Calculated properties

K3VO3S [#11], O-site F, 2e site (0.69, 0.25, 0.52) / r2SCAN with HSE06 band edges / zero-phonon energy for hole capture at a centre of charge 0 2.24 eV / lattice relaxation energy for hole capture by the 0 charge state 0.96 eV / average phonon energy for hole capture in charge state 0 56 meV / lower limit of the Huang-Rhys parameter for hole capture at q = 0 17.3 / free-to-bound emission peak (radiative hole capture, initial q = 0) 1.27 eV
PdSeBr3 [#15] / r2SCAN+rVV10 / average Bader volume per Pd atom 19.6 Å^3 / average Bader volume per Se atom 23.7 Å^3 / average Bader volume per Br atom 35.1 Å^3
EuYF5 [#15] / DFT-HSE06 / theoretical Eg (direct) 3.66 eV
MgZrBi [P4/nmm] / DFT-r2SCAN / width of the photon-energy interval showing hyperbolic behaviour 0.00 eV / metric chroma (C*) 3 / CIE 1976 lightness (L*) 77 / CIE a* -3 / b* value 1 / smallest principal value of ħω_p 4.06 eV
amorphous P12Ge11As9Se68 / r2SCAN+rVV10 (remark: a learned potential made the glass) / mean Born effective charge of arsenic 1.75 e / mean Born effective charge of germanium 2.46 e / mean Born effective charge of phosphorus 1.37 e / mean Born effective charge of selenium -0.87 e
Au6In5Bi [R32], +4.5% uniaxial strain along [1-100] / r2SCAN+SOC / N(E) within ~0.4 eV of EF 0.364 states/eV per atom
AcBiPa2O8 [#47] / DFT-r2SCAN / ΔE_hull 47 meV atom⁻¹ / cohesive energy Ec 6.79 eV per atom / theoretical density 9.99 g cm⁻³ / energy of formation including the spin-orbit interaction -3.314 eV per atom
TiSTe [#187] / rVV10 / unit cell dimension a 3.521 angstrom / lattice parameter c 13.11 angstrom / theoretical density 4.899 g cm⁻³ / mean NN distance 2.651 angstrom
ScIr2Ga4 [#166] / DFT-r2SCAN / unscreened Drude ħω_p 5.72 eV / minimum unscreened plasma energy over polarizations 3.93 eV / energy of the lowest plasmon mode 18.50 eV / solar absorptance αs (opaque) 43 % / T_lum (film thickness 10 nm) 31 % / bandwidth of hyperbolic dispersion 0.00 eV
Nb4SnB2As [P-6m2] / DFT-r2SCAN / DOS at the Fermi level (SOC included) 0.37 per eV per atom
PbB2SnO6 [R-3] / DFT-HSE06 / electron band mass 0.51 m_0
NiCoCr4S8 [#216] / r2SCAN shifted to the HSE06 gap / direct contribution to the absorption coefficient at 589 nm 30 per μm / ideal solar conversion efficiency of a 0.5 micron thick PV cell without phonon-assisted absorption 19.0 %
NbCoIr2 [#38] / DFT-r2SCAN / nearest-neighbour Ir–Ir distance 2.64 angstrom / minimum cobalt–iridium bond distance d_min 2.66 angstrom / minimum niobium–iridium bond distance d_min 2.68 angstrom
LiFe6Ge5 [#166] / DFT-r2SCAN / CIELAB lightness L* 77 / CIELAB a* (+ red, − green) -1 / CIELAB b* 4 / C* (CIELAB color) 4
Ti3FeNi2 [#65] / r2SCAN + SOC / Ni orbital magnetic moment (spin quantization axis along b) 0.004 Bohr magnetons / nickel orbital moment m_orb for S ∥ a 0.004 Bohr magnetons
tetragonal WB (001)/rhombohedral Al2O3 (01-12) interface / r2SCAN+rVV10 / shortest interatomic distance across the interface 1.50 angstrom / potential step due to the interface dipole 0.89 eV
La3RhPd2In2Sn [#38] / DFT-r2SCAN / absorption cross section per unit volume of a small sphere in water from 400 to 700 nm 17 μm²/μm³ / absorption cross section per unit volume of a small sphere in water from 700 to 1350 nm 6.3 μm²/μm³
LaYRhPt [#38] / DFT-r2SCAN / unscreened Drude ħω_p 3.98 eV / minimum unscreened plasma energy over polarizations 3.35 eV / energy of the lowest plasmon mode 11.55 eV / solar absorptance αs (opaque) 45 % / T_lum (film thickness 10 nm) 23 % / bandwidth of hyperbolic dispersion 0.00 eV
KNi2S2 [#139] / DFT-HSE06 (remark: doubtful: it relaxed to a cell whose proportions differ from the given one's by over 8%) / atomic volume 18.5 A^3/atom [measured: volume 18.44 Å³/atom (diffraction)]
PbSnTe2 [R3m], interstitial Pb, in the growth that favours it most / r2SCAN+rVV10 with HSE06 band edges (remark: further charges may be stable) / ΔHf (EF = E_VBM + Eg/2) 1.30 eV
BaIrP [#198] / DFT-r2SCAN / interband part of Im ε(ω) at a photon energy of 0.5 eV 21 / interband part of Im ε(ω) at a photon energy of 0.75 eV 18 / interband part of Im ε(ω) at a photon energy of 1 eV 19 / interband part of Im ε(ω) at a photon energy of 1.25 eV 21 / interband part of Im ε(ω) at a photon energy of 1.5 eV 15 / interband part of Im ε(ω) at a photon energy of 2 eV 10
2H-AlN, negative charge carriers (e⁻) / PBEsol on HSE06 bands / m*_cond(300 K) 0.31 m_0 / total density-of-states effective mass at 300 K 0.31 m_0 / effective DOS at 300 K 0.42 ×10¹⁹ per cm³ / modeled Seebeck coefficient at a carrier concentration of 1 × 10¹⁸ cm⁻³ and 300 K -320 μV/K / optical permittivity ε_opt 4.00 / εs 7.9
SiRu2O6 [#162] / DFT-HSE06 (remark: doubtful) / lowest Γ-point phonon frequency excluding acoustic modes (imaginary reported as negative) -910.5 cm⁻¹
MgSeO3 [#62], Mg-site Eu, at the chemical potential limit most favorable to the defect / r2SCAN with HSE06 band edges (remark: further charges may be stable) / defect formation energy of the +1 charge state for EF at the valence band edge -0.89 eV / defect formation energy of the 0 charge state for EF at the valence band edge 1.50 eV / defect formation energy of the -1 charge state for EF at the valence band edge 6.02 eV / defect formation energy of the -2 charge state for EF at the valence band edge 9.72 eV